Computed values

| formula | space group | system | theory | result | lab value |
|---|---|---|---|---|---|
| Ca4Fe6O13 | I-43m | - | r2SCAN+U | maximum on-site magnetic moment 3.71 μ_B; saturation magnetization 0.00 T; energy advantage of parallel spin alignment over the best alternative arrangement -271 meV per magnetic atom | - |
| WReS4 | Cm | - | PBE+D3(BJ) | E_f -0.69 eV/atom | - |
| romarchite (tin monoxide) | - | 2D sheet, thickness of 4 layers | LDA | cleaving energy 0.50 J/m2 | - |
| TiNb2 | Fmmm | - | r²SCAN | E_f 0.03 eV/atom | - |
| TiNi3P2 | Pmn21 | - | GGA-PBEsol | V/N 11.5 Å3/atom | - |
| Lu2Os3Al | P63/mmc | - | r²SCAN | ρ 15.10 g/cm^3; formation energy with respect to competing phases -7 meV/atom; cohesive energy of the solid 6.58 eV/atom; density of states at the Fermi level 0.93 per eV per atom | - |
| Ge2Si | I4/mmm | sheet, 3 layers | rev-vdW-DF2 | cleaving energy 0.79 J/m2 | - |
| 3C-gallium phosphide | - | (001)-plane biaxial strain: +0.8% | GFN1-xTB (tight binding) | energy relative to the unstrained structure 0.933 meV/atom; half-trace of the in-plane stress tensor (compression negative) 0.827 GPa | - |
| Rb5AuBi2 | C2/m | - | r²SCAN | V/N 46.4 Å3/atom | - |
| BaSb2O6 (barium antimonate) | P-31m | - | PET-MAD, Reuss's bound at 300 K, on a structure that the potential relaxed and DFT didn't | Reuss bulk modulus at 300 K from a machine-learning interatomic potential 83.9 GPa | - |
| TiO2 (titanium dioxide) | Pnma | +1.5% shear, axes [100] and [001] | HSE06 | calculated smallest direct gap 4.955 eV | unstrained TiO2 (anatase, I41/amd): smallest direct gap = 3.98 eV (experiment quoted from earlier work) |
| NpZrC2 | P4/nmm | - | r²SCAN | maximum on-site magnetic moment 2.58 μ_B; saturation magnetization 0.00 T; spin polarization ratio at the Fermi energy (absolute value) 0.0 %; energy advantage of parallel spin alignment over the best alternative arrangement -9.6 meV per magnetic atom | - |